First-principles data

C14 Laves phase Fe2Zr / DFT-r2SCAN / ρ_calc: 7.49 g/cm³ / energy above the lowest-energy combination of other phases: -83 meV/atom / cohesive energy of the solid: 5.20 eV atom⁻¹ / total DOS at the Fermi energy: 0.57 per eV per atom; vs observed: Fe2Zr (C15 Laves, Fd-3m): density 7614 kg/m³ (polycrystal, theoretical density from lattice constant, XRD)
NaIrO3 (Cmcm) / DFT-r2SCAN / cell volume per atom: 11.2 Å3/atom
rock-salt NaCl (Fm-3m), under biaxial strain of -0.75% in the (001) plane / optB88-vdW (remark: without LO-TO splitting) / top zone-centre optical mode: 189 cm⁻¹; vs observed: NaCl (Fm-3m): highest zone-centre phonon 164 cm⁻¹ (film, far-infrared transmission)
Ag3Pt (Pm-3m) / DFT-PBEsol / computed bandgap energy: 0.00 eV
La-Sn compound LaSn2 (Cmmm) / SevenNet-0 (machine-learned potential) / cell volume per atom: 29.4 Å3/atom
ReRbO2Cl4 (P1) / r2SCAN+rVV10 / cell volume per atom: 23.4 Å3/atom
Ga2AlSb3 (P3m1) / DFT-PBEsol / C33: 104.2 GPa / C44: 26.79 GPa / Poisson's ratio ν_H in the Hill approximation: 0.258 / Vickers hardness (empirical model): 4.591 GPa / polycrystalline longitudinal sound velocity: 4.273 km/s / aggregate shear-wave velocity V_S: 2.440 km/s
MoSTe (R3m), sheet, 4 layers / PBE+D3(BJ) / energy of cleavage: 0.85 J/m^2
GaBP2 (P-4m2), under biaxial strain of -0.5% in the (001) plane / DFT-PBEsol / computed E_g (direct): 0.615 eV
NaGa2F7 (sodium gallium fluoride) (Imma) / DFT-r2SCAN / magnetic moment per atom: 0.00 μ_B/atom
ZnTe (zinc telluride) (R3m) / GW (G0W0@PBE) (remark: doubtful: differences from other cells or methods may come from unequal k-meshes, smearings or other settings) / computed bandgap energy: 2.16 eV; vs observed: ZnTe (F-43m): band gap 2.26 eV
K2Te (potassium telluride) (Fm-3m), pressure: 3 GPa / DFT-PBEsol / B_0: 27 GPa
MgB5 (magnesium boride) (C2/m) / DFT-r2SCAN / ρ_calc: 2.26 g/cm³ / cohesive energy of the solid: 5.39 eV atom⁻¹ / total DOS at the Fermi energy: 0.118 per eV per atom
C11b PdTi2, (103) surface plane / r2SCAN+rVV10 / E_vac − E_F: 4.28 eV
Ruddlesden–Popper TiLaLiO4 / r2SCAN+rVV10 / ρ_calc: 5.03 g/cm³ / energy above the lowest-energy combination of other phases: 33 meV/atom / cohesive energy of the solid: 6.53 eV atom⁻¹
GaP with 10^17.24 zinc dopant atoms per cubic centimetre, synthesized at 650 °C with the anion share set to 0.5 / VASP (PBEsol with hybrid band edges) (remark: in holes, at the solubility limit) / log₁₀(doping limit/cm⁻³): 18.53
Rb2NaScF6 (rubidium sodium scandium fluoride) (Fm-3m) / DFT-HSE06 / computed lowest direct bandgap: 9.19 eV / ρ_calc: 3.61 g/cm³ / energy above the lowest-energy combination of other phases: -37 meV/atom
In4P3Sb (I-42m) / GFN1-xTB (tight binding) / C44: 23.01 GPa / Poisson's ratio ν_H in the Hill approximation: 0.367 / Vickers hardness (empirical model): 2.771 GPa / polycrystalline longitudinal sound velocity: 4.194 km/s / aggregate shear-wave velocity V_S: 1.921 km/s / elastic-constant Debye temperature T_D: 211.9 K
KTi2F6 (potassium titanium fluoride) (P4/nmm) / r2SCAN+U / bulk modulus: 78 GPa / shear modulus: 29 GPa / E: 78 GPa
TlSbO3 (Fd-3m) / DFT-HSE06 / computed bandgap energy: 0.73 eV
KTiCl3 (potassium titanium chloride) (C2/c) / r2SCAN+U+rVV10 / site magnetic moment (max.): 1.49 μ_B / magnetic polarization J: 0.00 T / magnetic energy difference ΔE = E_other − E_FM (lowest-energy other order): -127 meV per magnetic atom
fcc Ca (Fm-3m) / DFT-PBEsol / Poisson's ratio ν_H in the Hill approximation: 0.308 / polycrystalline longitudinal sound velocity: 4.175 km/s / aggregate shear-wave velocity V_S: 2.200 km/s / elastic-constant Debye temperature T_D: 213.0 K; vs observed: Poisson's ratio 0.31 (348 K), longitudinal speed of sound 4180 m/s (α (Cu type, fcc)), transverse speed of sound 2210 m/s (fcc (A1), 348 K), Debye temperature 220 K (calorimetric)
CaY2ZrO6 (calcium yttrium zirconium oxide) (P21) / DFT-r2SCAN / ρ_calc: 5.00 g/cm³ / energy above the lowest-energy combination of other phases: 42 meV/atom / cohesive energy of the solid: 7.00 eV atom⁻¹
Rb2CuFeCl6 (rubidium copper iron chloride) (Fm-3m) / r2SCAN+rVV10 / magnetic moment per atom: 0.00 μ_B/atom